Computed values

Ta2NbGa2 (P4/mbm), (100) surface, 10.3 Å film by DFT-PBEsol → density of states within about 0.2 eV of the Fermi level 0.686 states/eV per atom
TiCoAl (Cmcm), (010) surface, 10.4 Å film by DFT-r2SCAN → density of states within about 0.2 eV of the Fermi level 0.817 states/eV per atom
LaAuSi (P6$_3$/mmc, #194) by DFT-r2SCAN → density of states within about 0.2 eV of the Fermi level 0.444 states/eV per atom, Drude plasma energy (mean over directions) 2.559 eV, Drude plasma energy (in the basal plane) 2.966 eV, Drude plasma energy (along c) 1.433 eV, resistivity times mean free path, ρλ (mean over directions) 35.63 10⁻¹⁶ Ω m², resistivity times mean free path, ρλ (in the basal plane) 28.04 10⁻¹⁶ Ω m²
V$_2$Zn$_5$Pt (C222, #21) by WC → density of states within about 0.2 eV of the Fermi level 0.756 states/eV per atom, spin polarisation near the Fermi level 50.15 %, largest spin moment on one atom 1.719 μB
HfMoInN (P-3m1, #164) by DFT-HSE06 → density of states within about 0.2 eV of the Fermi level 0.454 states/eV per atom
B20 MnGe, parallel magnetic moments by DFT-PBEsol → density of states within about 0.2 eV of the Fermi level 0.652 states/eV per atom, spin polarisation near the Fermi level 11.01 %, largest spin moment on one atom 2.001 μB; vs experiment: MnGe (B20 cubic, P213): ordered moment 1.83 μB (for Mn, 10 K, neutron powder diffraction)
TiPt2Se6 (P-3m1), at 8 GPa by HISS → density of states within about 0.2 eV of the Fermi level 0.129 states/eV per atom
CrRu$_2$ (C2/m, #12), under biaxial strain of +2.4% in the (001) plane, other dimensions fixed by DFT-r2SCAN → density of states within about 0.2 eV of the Fermi level 1.008 states/eV per atom, energy relative to the unstrained cell 30.56 meV/atom, mean in-plane stress, positive in tension 15.05 GPa
HgGeTe (Pmn2$_1$, #31), in the HgGeSe lattice by DFT-PBEsol (remark: doubtful) → density of states within about 0.2 eV of the Fermi level 0.410 states/eV per atom
VNi$_2$Zn (110) surface (P4/mmm, #123), 3.6 Å thick layer by mBEEF → density of states within about 0.2 eV of the Fermi level 1.014 states/eV per atom
Cu (Fm-3m, #225), applied [001]–[110] shear of +1.8% by WC → density of states within about 0.2 eV of the Fermi level 0.300 states/eV per atom, mean Fermi velocity 10.85 10⁵ m/s, Drude plasma energy (mean over directions) 9.081 eV, resistivity times mean free path, ρλ (mean over directions) 6.523 10⁻¹⁶ Ω m²; vs experiment: unstrained Cu (Fm-3m): plasma energy 9.3 eV (optical constants)
ZrIr$_6$Al (P4/mmm, #123), -1% uniaxial deformation along [001] by r2SCAN+SOC → density of states within about 0.2 eV of the Fermi level 0.763 states/eV per atom, energy relative to the unstrained cell 1.065 meV/atom, uniaxial stress, positive in tension -2.361 GPa
ordered Ta$_{0.625}$Nb$_{0.375}$ (P4/mmm, #123), biaxially strained by +1.5% in the (001) plane by WC → density of states within about 0.2 eV of the Fermi level 1.511 states/eV per atom
L12 CrPt3 (Pm-3m) by SCAN+rVV10 → density of states within about 0.2 eV of the Fermi level 1.064 states/eV per atom, mean Fermi velocity 3.676 10⁵ m/s, spin polarisation near the Fermi level 53.65 %, largest spin moment on one atom 3.037 μB; vs experiment: ordered moment 2.88 μB (for Cr, polarized neutron diffraction)
TiFe$_2$Al (P4/mmm, #123) by PBEsol+SOC → density of states within about 0.2 eV of the Fermi level 1.130 states/eV per atom, largest spin moment on one atom 0.338 μB, largest orbital moment on one atom, in size 0.027 μB
MgRhCo$_2$C (P4/mmm, #123), biaxially strained by +1.5% in the (001) plane by DFT-r2SCAN → density of states within about 0.2 eV of the Fermi level 0.486 states/eV per atom, spin polarisation near the Fermi level -8.48 %, largest spin moment on one atom 1.349 μB
InSn (P2$_1$/m, #11) by DFT-HSE06 → density of states within about 0.2 eV of the Fermi level 0.398 states/eV per atom, mean Fermi velocity 12.90 10⁵ m/s
PdCu$_2$Zn$_2$ (R-3m, #166) by WC → density of states within about 0.2 eV of the Fermi level 0.241 states/eV per atom
TaRu$_2$In (Fm-3m, #225) by DFT-r2SCAN (remark: doubtful: the average over energy may be far from the value at the Fermi level itself, and can even change the other way) → density of states within about 0.2 eV of the Fermi level 0.128 states/eV per atom
PtCuPSe$_2$ (Cmc2$_1$, #36) by DFT-r2SCAN → density of states within about 0.2 eV of the Fermi level 0.109 states/eV per atom
Ba2FeO3 (Immm) by r2SCAN-L → density of states within about 0.2 eV of the Fermi level 0.180 states/eV per atom, spin polarisation near the Fermi level -38.61 %, largest spin moment on one atom 2.789 μB
BaCa$_2$Y (P4/mmm, #123) by r2SCAN+SOC → density of states within about 0.2 eV of the Fermi level 1.325 states/eV per atom, mean Fermi velocity 1.740 10⁵ m/s
BaCuBiAs (P4/nmm) by DFT-r2SCAN → density of states within about 0.2 eV of the Fermi level 0.507 states/eV per atom
YSc$_2$S$_3$ (P-3m1, #164) by DFT-r2SCAN → density of states within about 0.2 eV of the Fermi level 0.484 states/eV per atom, Drude plasma energy (mean over directions) 6.191 eV, Drude plasma energy (in the basal plane) 6.082 eV, Drude plasma energy (along c) 6.403 eV, resistivity times mean free path, ρλ (mean over directions) 9.951 10⁻¹⁶ Ω m², resistivity times mean free path, ρλ (in the basal plane) 10.17 10⁻¹⁶ Ω m²
CrB$_3$ (R-3m, #166), in the WB$_3$ lattice by DFT-HSE06 (remark: doubtful: the average over energy may be far from the value at the Fermi level itself, and can even change the other way) → density of states within about 0.2 eV of the Fermi level 0.154 states/eV per atom
BaAuGa2 (Cmcm), on the lattice of BaCuGa2 by r2SCAN+SOC → density of states within about 0.2 eV of the Fermi level 0.380 states/eV per atom
MgCuF$_6$ (C2/m, #12) by WC → density of states within about 0.2 eV of the Fermi level 0.428 states/eV per atom
U2TlSe6 (Immm) by PBEsol+SOC → density of states within about 0.2 eV of the Fermi level 1.252 states/eV per atom, largest spin moment on one atom 1.389 μB, largest orbital moment on one atom, in size 1.804 μB
MoRu (Pmma, #51) by HSEsol → density of states within about 0.2 eV of the Fermi level 0.838 states/eV per atom, mean Fermi velocity 4.355 10⁵ m/s
Ag$_2$CuSbSe$_4$ (I-42m, #121), in the Ag$_2$CuSbS$_4$ lattice by PBEsol+D3(BJ) → density of states within about 0.2 eV of the Fermi level 0.169 states/eV per atom
La$_3$Se$_2$S (Immm, #71) by optB88-vdW → density of states within about 0.2 eV of the Fermi level 0.622 states/eV per atom
NbZn$_6$Sn (P4/mmm, #123), in the NbPd$_6$Sn lattice by optB88-vdW → density of states within about 0.2 eV of the Fermi level 0.386 states/eV per atom